Formula	Symmetry	Case	expt.	Theory	Remark	Result
marcasite-type iron diselenide	Pnnm	-	a = 4.788, b = 5.778, c = 3.582 Å (198 K, diffraction, on the paper's own axes), density 7.21 g/cm³ (ferroselite)	DFT-PBEsol	-	lattice constant a 4.726 Å; lattice constant b 5.694 Å; lattice constant c 3.549 Å; density 7.435 g/cm³; mean distance to the nearest neighbour 2.330 Å
tetragonal RbLuTiO4	P4/nmm	-	-	DFT-PBE	-	density 6.07 g/cm³; energy above competing phases 51 meV/atom; cohesive energy 6.17 eV/atom
CsRh2TlPb5	Cmmm	-	-	DFT-PBE	-	energy of formation -0.07 eV/atom
L12 Ni3Ge	-	at 4 GPa	-	DFT-r2SCAN	doubtful	density of states within about 0.2 eV of the Fermi level 0.476 states/eV per atom
YAsS	P4/nmm	-	-	DFT-r2SCAN	-	energy of formation -1.78 eV/atom
monoclinic RbAuSe2	P2/m	-	-	r2SCAN+rVV10	-	shear modulus 12 GPa; Young's modulus 31 GPa
InPb3	R-3m	-	-	DFT-r2SCAN	-	density 10.17 g/cm³; cohesive energy 2.70 eV/atom; states at Fermi level 0.50 per eV per atom
hexagonal YNb3O6	P-62m	temperature: 600	-	Boltzmann equation in PET-MAD (on a structure that the potential relaxed and DFT didn't)	-	free path beyond which half of the heat is carried at 600 K by the Boltzmann equation in a learned potential 26.5 nm
orthorhombic CsLi2TaS4	Ama2	-	-	r2SCAN+rVV10	-	density 3.43 g/cm³; energy above competing phases 27 meV/atom; cohesive energy 4.50 eV/atom
tetragonal LiMg4Au5Ge5	I-4	-	-	DFT-r2SCAN	-	density 8.26 g/cm³; energy above competing phases 58 meV/atom; cohesive energy 3.34 eV/atom; states at Fermi level 0.36 per eV per atom
rock-salt titanium nitride	Fm-3m	+2.4% uniaxial strain along [001]	unstrained TiN (Fm-3m): plasma energy 7 eV	DFT-PBEsol	-	density of states within about 0.2 eV of the Fermi level 0.411 states/eV per atom; mean Fermi velocity 7.180 10⁵ m/s; Drude plasma energy (mean over directions) 7.824 eV; Drude plasma energy (in the basal plane) 7.902 eV; Drude plasma energy (along c) 7.665 eV; resistivity times mean free path, ρλ (mean over directions) 5.967 10⁻¹⁶ Ω m²
RbAlSe2	I-42d	-	-	G0W0@r2SCAN	-	least direct gap by G0W0 from r2SCAN 4.52 eV; excess of the least direct gap over the band gap by G0W0 from r2SCAN 0.00 eV
MgBe2N2	P-3m1	-	-	DFT-r2SCAN	-	calculated smallest direct gap 5.728 eV
rhombohedral RaGe2Br6	R3	-	-	r2SCAN+rVV10	-	energy of formation -1.14 eV/atom
trigonal ZrPb8S	P3m1	-	-	DFT-r2SCAN	-	density 10.28 g/cm³; energy above competing phases 60 meV/atom; cohesive energy 3.43 eV/atom; states at Fermi level 0.51 per eV per atom
Bi3TeBr7	P3m1	-	-	DD-r2SCANH with spin-orbit coupling	-	calculated band gap 2.31 eV